crystal & space group & case & measured & method & remark & result \\
\hline
Y$_{2}$Ni$_{8}$P & Amm2 & - & - & DFT-r2SCAN & - & volume 14 Å³ per atom \\
MgFeAl$_{9}$ & P6$_{3}$/mmc & - & - & DFT-r2SCAN & - & formation energy 0.0 eV per atom \\
Ag$_{0.75}$Cu$_{0.25}$AlTe$_{2}$ & I$\bar{4}$2d & substitutionally disordered alloy & - & DFT-HSE06 & - & gaps to the conduction edge at other points (zone-boundary point k = (0.5, 0.5, 0)) 2.52 eV \\
La$_{3}$PdGe$_{2}$ & Pnma & - & - & DFT-r2SCAN & - & states at the Fermi level per eV per atom of its element (La 5d) 0.48; states at the Fermi level per eV per atom of its element (La 4f) 0.045; states at the Fermi level per eV per atom of its element (Pd 4d) 0.11; states at the Fermi level per eV per atom of its element (Ge 4s) 0.008; states at the Fermi level per eV per atom of its element (Ge 4p) 0.16 \\
RbCu$_{2}$BrCl$_{2}$ & P2$_{1}$/m & - & - & r2SCAN+rVV10 shifted to the HSE06 gap & - & refractive index at long wavelengths 1.85; electronic permittivity 3.44; refractive index at 589 nm 1.90; birefringence at long wavelengths 0.018; birefringence at 589 nm 0.022; Abbe number 27 \\
Ag$_{8}$Te$_{3}$Se & P1 & - & - & r2SCAN shifted to the HSE06 gap & - & calculated onset above band gap 0.15 eV; onset of direct absorption at 10 per μm 1.68 eV; direct absorption at 589 nm 19 per μm; efficiency of an ideal solar cell 0.5 μm thick by direct absorption 16.6 % \\
TiCoGa & P$\bar{6}$2m & - & - & DFT-r2SCAN & - & unscreened plasma energy of free electrons 2.05 eV; least unscreened plasma energy over polarisations 1.75 eV; lowest plasmon 16.02 eV; sunlight absorbed by an opaque piece 44 %; daylight through a 10 nm film 14 %; width of hyperbolic range 0.00 eV \\
Rb$_{3}$OsO$_{4}$(OH)$_{2}$ & P2$_{1}$/m & - & - & DFT-r2SCAN & - & electron density of states mass 12 m_e; effective density of conduction states at 300 K 1.1e+21 per cm³; distance to the next conduction band of its spin 0.00 eV; distance to the conduction bottom of the other spin 0.18 eV; hole mass 13 m_e; hole density of states mass 8.4 m_e \\
La$_{4}$Co$_{2}$Ag$_{5}$ & P2/m & - & - & DFT-r2SCAN & - & mean Bader charge (La) 1.35 e; mean Bader charge (Co) -0.84 e; mean Bader charge (Ag) -0.75 e \\
In4As3P & Pmm2 & holes & - & r2SCAN + spin-orbit coupling & The undoped crystal's own electrons and holes change the coefficient by 10 μV/K or more up to 10¹⁸ per cm³ at 600 K and up to 10¹⁹ at 900 K, and the second set's often at heavier doping and lower temperature too. Those values, of which some even have their sign reversed, hang on the gap, and on giving electrons and holes the same relaxation time. r2SCAN usually makes a gap too narrow. HSE06 gives these bands a gap of 0.59 eV & highest power factor over relaxation time (300 K) 8.1 ×10¹⁰ W/(m K² s); highest power factor over relaxation time (900 K) 53 ×10¹⁰ W/(m K² s) \\
PdSn$_{3}$P$_{4}$ & Pc & - & - & BEEF-vdW & doubtful: it includes the strain energy of another functional's geometry & energy relative to the I-42m order 36.02 meV/atom \\
Zn$_{3}$Ga$_{2}$Se$_{6}$ & R3 & - & - & DFT-r2SCAN & - & bulk modulus 46 GPa \\
CuCm$_{2}$O$_{4}$ & I4/mmm & - & - & DFT-HSE06 & - & calculated band gap 1.5 eV \\
ZnSnAsP & I2$_{1}$2$_{1}$2$_{1}$ & +3.6% uniaxial strain along [100] & - & M06-SX & - & calculated smallest direct gap 1.150 eV \\
SrO(100) (Fm$\bar{3}$m) on a LaAlO$_{3}$(10$\bar{1}$4) (R$\bar{3}$c) substrate, lattice match 2 & - & - & - & r2SCAN+rVV10 & - & work of separation 0.759 J/m²; shortest distance across 2.38 Å; interface dipole -1.40 eV \\
CaZrO3 & Amm2 & - & CaZrO3 (orthorhombic perovskite, Pnma): refractive index = 2.06 (at 589 nm, greatest principal value) & HSE06+BSE & - & binding energy of the lowest direct exciton 0.637 eV; energy of the lowest bright exciton 5.040 eV; reflectance at 589 nm 12.36 %; refractive index at 589 nm 2.084 \\
AuGeAs & R3m & - & - & DFT-PBEsol & - & volume 24 Å³ per atom \\
Ho(SeO3)Cl & Pnma & - & - & r2SCAN shifted to the HSE06 gap & 4f levels left out & onset of direct absorption at 1 per μm 6.11 eV; calculated onset above band gap 0.08 eV; onset of direct absorption at 10 per μm 6.14 eV; direct absorption at 589 nm 0.00 per μm; efficiency of an ideal solar cell 0.5 μm thick by direct absorption 0.0 % \\
Au$_{2}$Cd$_{3}$ & R$\bar{3}$m & - & - & DFT-r2SCAN & - & density 12.54 g/cm³; energy above competing phases 62 meV/atom; cohesive energy 2.17 eV/atom; states at Fermi level 0.23 per eV per atom \\
RbKAsH & Cm & - & - & r2SCAN+rVV10 & - & electrons per atom (filled shells, Rb 4p) 6.0; band centre from the valence band top (filled shells, Rb 4p) -11.51 eV; electrons per atom (filled shells, K 3p) 6.0; band centre from the valence band top (filled shells, K 3p) -14.39 eV; electrons per atom (filled shells, As 4s) 1.7; band centre from the valence band top (filled shells, As 4s) -9.08 eV \\
Sr$_{2}$Ni$_{4}$Sn$_{3}$Ge & P$\bar{4}$m2 & - & - & DFT-r2SCAN & - & formation energy -0.4 eV per atom \\
Cd$_{5}$TeSe$_{4}$ & P3m1 & Se-site vacancy (VSe), site 1a at 0 0 0.12, in the growth that favours it most & - & r2SCAN+rVV10 with HSE06 band edges & further charges may be stable & formation energy with Fermi level in mid gap 1.33 eV \\
C$_{8}$H$_{7}$KO$_{2}$Se & P2$_{1}$/c & - & - & r2SCAN+rVV10 & - & bulk over shear modulus 1.99; longitudinal sound speed 3.47 km/s; transverse sound speed 1.90 km/s; mean sound speed 2.12 km/s; Debye temperature 281 K; minimum lattice thermal conductivity 0.80 W/(m K) \\
K$_{2}$SrCdSb$_{2}$ & Pmc2$_{1}$ & Mössbauer hyperfine parameters of 121Sb & - & r2SCAN+rVV10 & - & mean isomer shift against InSb 0.96 mm/s \\
BaAl$_{4}$O$_{7}$ & Pnma & - & - & DFT-r2SCAN & - & elastic constant (C11) 104 GPa; elastic constant (C12) 16.6 GPa; elastic constant (C13) 27.5 GPa; elastic constant (C22) 83.6 GPa; elastic constant (C23) -3.2 GPa; elastic constant (C33) 91.2 GPa \\
AgSnTe$_{3}$ & C2/m & - & - & DFT-HSE06 & - & calculated band gap with spin-orbit coupling 0.00 eV \\
strontium yttrium oxide & Cmcm & - & SrY2O4 (CaFe2O4 type, orthorhombic, Pnma): Young's modulus = 162 GPa (ceramic, 298 K, about 99% dense, ultrasonic pulse-echo); SrY2O4 (Pnma): shear modulus = 64 GPa (polycrystal, 99% dense, ultrasonic pulse-echo), density = 5.28 g/cm³ (polycrystal, 298 K, 98.8% dense, geometric measurement) & DFT-r2SCAN & - & shear modulus 63.2 GPa; Young's modulus 163 GPa; Poisson ratio 0.29; density 5.26 g/cm³; hydrostatic bulk modulus 128 GPa; universal anisotropy index 0.77 \\
Y$_{3}$Si$_{5}$–AlAs(110) interface & - & - & - & DFT-r2SCAN & - & interface energy 0.22 J/m² \\
MoRu3B4 & P-6m2 & - & - & DFT-r2SCAN & - & bulk modulus 312 GPa \\
Cu$_{2}$HgHfS$_{3}$Se & Cm & - & - & DFT-r2SCAN & - & calculated smallest direct gap 0.839 eV \\
CuCdGaS$_{3}$ & Cm & Ga antisite on the Cu site (GaCu), in the growth that favours it most & - & r2SCAN with HSE06 band edges & further charges may be stable & formation energy with Fermi level in mid gap 0.65 eV \\
SrZn$_{2}$GaSi & I4mm & - & - & DFT-r2SCAN & - & electrons per atom (filled shells, Si 3p) 3.8; band centre from the Fermi level (filled shells, Si 3p) -2.94 eV \\